Laboratory data

compound	volume of the unit cell (experimental)
C12H12Cl2CuN8O8 (C2/m, 86 atoms per cell, 296 K, diffraction)	926 Å³, or 10.77 Å³ per atom
Sb2Te3 (R-3m, hexagonal axes, Z = 3, single crystal, single-crystal XRD)	481.3 Å³, or 32.08 Å³ per atom
RbAs (P212121, Z = 8, diffraction)	548.3 Å³, or 34.27 Å³ per atom
CaCuO2 (P4/mmm, 4 atoms per cell, powder)	47.16 Å³, or 11.79 Å³ per atom
SrRuO3 (Pnma, Z = 4, synchrotron powder X-ray diffraction)	241.9 Å³, or 12.10 Å³ per atom
Sb2PbO6 (P-31m, Z = 1, diffraction)	130.9 Å³, or 14.54 Å³ per atom
LiIO3 (Pna21, Z = 4, diffraction)	291.3 Å³, or 14.56 Å³ per atom
Sr2PbO4 (orthorhombic Pbam, Pbam, 14 atoms per cell, single crystal, single-crystal X-ray diffraction)	217.4 Å³, or 15.53 Å³ per atom
Cs4Hf3Se14 (C2/c, 84 atoms per cell, 153 K, diffraction)	2666 Å³, or 31.74 Å³ per atom
LuGeAu (P63mc, Z = 2, single crystal, 295 K, single-crystal X-ray diffraction)	118.1 Å³, or 19.68 Å³ per atom
Al4Bi2O9 (Pbam, 30 atoms per cell, 300 K, diffraction)	357.2 Å³, or 11.91 Å³ per atom
BaCl2 (Pnma, Z = 4, polycrystal, 295 K, X-ray diffraction)	352 Å³, or 29.34 Å³ per atom
Pt2Sn3 (D5b, P63/mmc, Z = 2)	210.4 Å³, or 21.04 Å³ per atom
BeS (sphalerite, F-43m, Z = 4, 298 K)	115.1 Å³, or 14.39 Å³ per atom
LaNi5Si3 (Cmcm, Z = 4, single crystal, 295 K, single-crystal X-ray diffraction)	508.7 Å³, or 14.13 Å³ per atom